Simulation summary

| Compound | Space group | Case | Theory | Mean atomic volume [A^3/atom] | experiment |
|---|---|---|---|---|---|
| Au5La6Ge | Immm, orthorhombic | - | r2SCAN meta-GGA | 26.8 | - |
| Th3Y | C2/m, monoclinic | - | r2SCAN+rVV10 | 31.6 | - |
| C10H12CdN10O12 | P-1, triclinic | - | r2SCAN+rVV10 | 9.4 | volume 10.02 Å³/atom (295 K, diffraction) |
| AlBeMgF7 | Cmce, orthorhombic | - | HSE06 hybrid DFT | 11.3 | - |
| HgMnS4C4N4 | I-4, tetragonal | - | r2SCAN meta-GGA | 20.3 | - |
| AgPdRhZr | Pmmm, orthorhombic | - | HSE12 | 16.1 | - |
| TiSrO3 | Amm2, orthorhombic | - | r2SCAN meta-GGA | 12.0 | TiSrO3 (Pm-3m): volume 11.91 Å³/atom (diffraction) |
| CoNiGe2Si2 | R3m, rhombohedral | - | AM05 | 13.7 | - |
| BiAu4Sb | Amm2, orthorhombic | - | r2SCAN meta-GGA | 23.1 | - |
| Al2PtNi | P4/mmm, tetragonal | [001] axis strained uniaxially by -1.6% | rVV10 | 13.7 | - |
| SnGa3 | I4/mmm, tetragonal | - | r2SCAN meta-GGA | 20.7 | - |
| Mo9Ta4As4 | C2/m, monoclinic | nonmagnetic calculation | r2SCAN meta-GGA | 16.8 | - |
| MoPt2-type Pt2W | - | 4 GPa | LAK | 15.3 | - |
| In2CoY | Cmcm, orthorhombic | - | AM05 | 19.9 | - |
| Ge3Si6C | Cm, monoclinic | [001] axis strained uniaxially by +1.5% | r2SCAN+rVV10 | 18.9 | - |
| Co4BaF12 | C2/m, monoclinic | - | r2SCAN+U | 14.7 | - |
| AlBiO3 | C2/m | - | HSE06 hybrid DFT | 12.2 | - |
| C4H10SeSn | P21/c, monoclinic | - | r2SCAN+rVV10 | 10.6 | - |
| Ni2ZrB2 | I4/mmm, tetragonal | - | MACE-MPA-0 (machine-learned potential) | 10.5 | - |
| ScMgRhSn | F-43m | - | r2SCAN meta-GGA | 17.7 | - |
| V4Ru3Ir | Pmmm | - | r2SCAN meta-GGA | 13.6 | - |
| Ga9Co2Er3 | Immm, orthorhombic | - | r2SCAN meta-GGA | 16.8 | - |
| AlFeSi | C2/m, monoclinic | - | MACE-MPA-0 (machine-learned potential) | 13.7 | - |
| VNi5 | C2/m | +1% uniaxial strain along [001] | DFT (PBEsol) | 10.7 | - |
| Y2CoIr3Ge4 | P-4m2 | - | r2SCAN meta-GGA | 17.4 | - |
| Mg3Ca | P63/mmc, hexagonal | - | DFT (PBEsol) | 26.3 | - |
| ordered SnS0.2SeTe0.8 | P3m1, trigonal | - | rev-vdW-DF2 | 28.0 | - |
| SnCa5Se6 | C2/m, monoclinic | - | r2SCAN+rVV10 | 26.1 | - |
| ordered Ba0.5Sr0.5Al2 | F-43m, cubic | - | r2SCAN+D3(BJ) | 24.2 | - |
| Rh5As2 | Cmcm | - | r2SCAN+rVV10 | 15.1 | - |
| In5CaO8 | F-43m, cubic | - | SevenNet-0 (machine-learned potential) | 14.8 | - |
| Cr2MnGa | Imm2 | - | r2SCAN meta-GGA | 14.1 | - |